compound	space group	system	theory	remark	result	measured
InAl7N2P6	Pmm2	-2.4% uniaxial strain along [010]	r²SCAN	-	longest distance from Al to its first shell of neighbours 2.387 Å; mean transverse strain 0.654 %	-
tetragonal Ca₂Sb	#139	V_Ca defect, 4c site (0, 0.5, 0), most favorable growth conditions for this defect	r2SCAN+rVV10 with HSE06 band edges	further charges may be stable	formation energy with Fermi level in mid gap 0.92 eV	-
Pmn2₁ Cu₂ZnSiS₄(010)/P6₃mc ZnS(101̄0) [4H polytype] heterointerface	-	-	r2SCAN+rVV10 with HSE06 band edges	-	valence offset (film less substrate) 0.671 eV; conduction offset (film less substrate) -0.0706 eV	-
MnInTiTe3	P21/m	-	r2SCAN+rVV10	-	mean Bader basin volume (Mn) 14.3 Å³; mean Bader basin volume (In) 27.1 Å³; mean Bader basin volume (Ti) 12.3 Å³; mean Bader basin volume (Te) 36.5 Å³	-
orthorhombic Ga₄BaTe₇	#31	-	r2SCAN+rVV10	-	bulk over shear modulus 1.95; longitudinal sound speed 2.70 km/s; transverse sound speed 1.49 km/s; mean sound speed 1.66 km/s; Debye temperature 154 K; minimum lattice thermal conductivity 0.31 W/(m K)	-
rhombohedral LaHI₂	#160	-	r2SCAN+rVV10 shifted to the HSE06 gap	-	refractive index at long wavelengths 2.23; electronic permittivity 4.96; refractive index at 589 nm 2.32; birefringence at long wavelengths 0.012; birefringence at 589 nm 0.018; Abbe number 18	-
monoclinic Zn₂La₃Ge₄	#12	-	r²SCAN	-	elastic constant (C44) 59.4 GPa; elastic constant (C55) 46.1 GPa; elastic constant (C66) 56.6 GPa; elastic constant (C15) -14.4 GPa; elastic constant (C25) 1.3 GPa; elastic constant (C35) -7.5 GPa	-
monoclinic ordered Sn₀.₅Ge₀.₅Se₂	#12	biaxially strained by +0.75% in the (100) plane	optB88-vdW	-	lowest optical phonon at the zone centre (negative if imaginary) 57.53 cm⁻¹	-
α-dysprosium sesquisulfide	-	-	r²SCAN	-	rms displacement along one axis at 298 K (Dy) 0.078 Å; rms displacement along one axis at 298 K (S) 0.081 Å	-
orthorhombic Al₃Ag₂	#71	-	r²SCAN	-	bulk modulus 100 GPa	-
trigonal Mn₂ZnRb₃F₉	#164	-	HSE	-	calculated least direct gap 5.23 eV	-
rhombohedral ZnCdTeS	#160	temperature: 300, mass of: S, mass: 79.0	Boltzmann equation in r2SCAN+rVV10, with S's mass set to 79	-	share of the lattice thermal conductivity that is tunnelling between modes at 300 K by the Boltzmann equation in r2SCAN, with one element's mass changed 1.02 %; share of the heat-carrying phonons' scattering that is by four-phonon collisions at 300 K by the Boltzmann equation in r2SCAN, with one element's mass changed 16.8 %; free path beyond which half of the heat is carried at 300 K by the Boltzmann equation in r2SCAN, with one element's mass changed 107.8 nm; lattice thermal conductivity along a at 300 K by the Boltzmann equation in r2SCAN, with one element's mass changed 8.42 W/(m K); lattice thermal conductivity along b at 300 K by the Boltzmann equation in r2SCAN, with one element's mass changed 8.42 W/(m K); lattice thermal conductivity along c at 300 K by the Boltzmann equation in r2SCAN, with one element's mass changed 6.64 W/(m K)	-
tetragonal Al₂CuAgSe₄	#121	positive charge carriers (holes)	r2SCAN+SOC	The undoped crystal's own electrons and holes change the coefficient by 10 μV/K or more up to 10¹⁸ per cm³ at 900 K, and the second set's often at heavier doping and lower temperature too. Those values hang on the gap, and on giving electrons and holes the same relaxation time. r2SCAN usually makes a gap too narrow. HSE06 gives these bands a gap of 1.68 eV	Seebeck coefficient at 900 K (doping 1e+18 per cm³) 690 μV/K; Seebeck coefficient at 900 K (doping 1e+19 per cm³) 553 μV/K; Seebeck coefficient at 900 K (doping 1e+20 per cm³) 358 μV/K; Seebeck coefficient at 900 K (doping 1e+21 per cm³) 179 μV/K	-
La3MnCo8	R3m	-	r²SCAN	-	nearest neighbours (Co–Co) 2.45 Å; nearest neighbours (Mn–Co) 2.86 Å; nearest neighbours (La–Co) 2.93 Å	-
tetragonal IrRuY₂	#123	-	r²SCAN	-	states at Fermi level with spin-orbit coupling 0.43 per eV per atom; cohesive energy with spin-orbit coupling 5.74 eV/atom	-
monoclinic tricalcium dinitride (Ca₃N₂)	#12	-	r²SCAN	-	electron mass (at 4° from the normal to the bc plane) 0.28 m_e; electron mass (along b) 0.35 m_e; electron mass (at 4° from c) 0.37 m_e	-
GaAl2N3	P4/nmm	+1.2% biaxial strain in the (110) plane	LAK	-	calculated band gap 3.07 eV	GaAl2N3 (alloy, P63mc): band gap 4.87 eV (film, optical transmittance and reflectance)
film of P4̄m2 InGaSb₂(001) [zincblende (100)] on I4/mmm Sr₂ZnN₂(001)	-	-	r2SCAN+rVV10	-	shortest distance across 1.89 Å	-
monoclinic PtPdSr₂Sb₂	#7	-	MACE-MPA-0 (machine-learned potential)	-	lowest optical phonon at the zone centre (negative if imaginary) 44.88 cm⁻¹	-
orthorhombic Cd₂MgSe₃	#44	(100) surface, Cd2MgSe3-terminated, with Cd2MgSe3 beneath, from the bulk band edges	HSE	-	surface ionization energy 6.49 eV	-
tetragonal AlGa₄Au₃Sr₂	#115	-	r²SCAN	-	plasma frequency 5.20 eV; rms Fermi velocity 7.58 ×10⁵ m/s; resistivity times mean free path 14.2 ×10⁻¹⁶ Ω m²; lowest plasma frequency 4.04 eV; highest plasma frequency 5.70 eV; resistivity times mean free path along best axis 11.5 ×10⁻¹⁶ Ω m²	-
tetragonal TiRb₂Br₂Cl₄	#139	-	r2SCAN+rVV10	-	volume 28.2 Å³/atom	-
cubic SnIrPa	#216	-	r²SCAN	-	volume 23.9 Å³/atom	-
monoclinic HfY₅P₆	#12	-	r²SCAN	-	volume 21.9 Å³/atom	-
tetragonal NH₄CsCl₂	#141	-	r²SCAN	-	nearest neighbours (N–H) 1.02 Å; nearest neighbours (H–Cl) 2.56 Å; nearest neighbours (Cs–Cl) 3.38 Å	-
Z phase (CrNbN)	-	neutral N_Cr defect, 24-atom host supercell, chemical potentials taken from the elemental phases	HSE	doubtful: it includes the strain energy of another functional's geometry	defect formation energy 1.78 eV	-
monoclinic Nb₂TiC₂	#15	(101̄) surface	the study of adsorption in HSE06 (starting from r2SCAN's structures)	-	adsorption energy of O by HSE06 -2.71 eV	-
FeB-type hafnium monosilicide	-	electron carriers	r2SCAN+SOC	The undoped crystal's own electrons and holes change the coefficient by 10 μV/K or more up to 10²¹ per cm³ at 300 K, up to 10²¹ at 600 K and up to 10²¹ at 900 K, and the second set's often at heavier doping and lower temperature too. Those values hang on the overlap, and on giving electrons and holes the same relaxation time. HSE06 gives these bands no gap	Seebeck coefficient at 900 K (doping 1e+18 per cm³) -30 μV/K; Seebeck coefficient at 900 K (doping 1e+19 per cm³) -30 μV/K; Seebeck coefficient at 900 K (doping 1e+20 per cm³) -32 μV/K; Seebeck coefficient at 900 K (doping 1e+21 per cm³) -44 μV/K	-
rhombohedral Tl₆TeO₁₂	#148	electron carriers	r2SCAN+SOC	The undoped crystal's own electrons and holes change the coefficient by 10 μV/K or more up to 10¹⁸ per cm³ at 300 K, up to 10¹⁹ at 600 K and up to 10¹⁹ at 900 K, and the second set's often at heavier doping and lower temperature too. Those values hang on the gap, and on giving electrons and holes the same relaxation time. r2SCAN usually makes a gap too narrow. HSE06 gives these bands a gap of 0.81 eV	highest power factor over relaxation time (300 K) 1.5 ×10¹⁰ W/(m K² s); highest power factor over relaxation time (600 K) 3.9 ×10¹⁰ W/(m K² s); highest power factor over relaxation time (900 K) 6.7 ×10¹⁰ W/(m K² s)	-
orthorhombic Y₅AsSe₄	#71	-	r²SCAN	-	bulk modulus 84 GPa	-
hexagonal Al₃IrNb₂	#194	(112̄0) surface	r²SCAN	-	surface energy 2.15 J/m2	-
cubic FeMn₂Ge	#216	-	r²SCAN	-	largest spin moment within a sphere 3.26 μB	-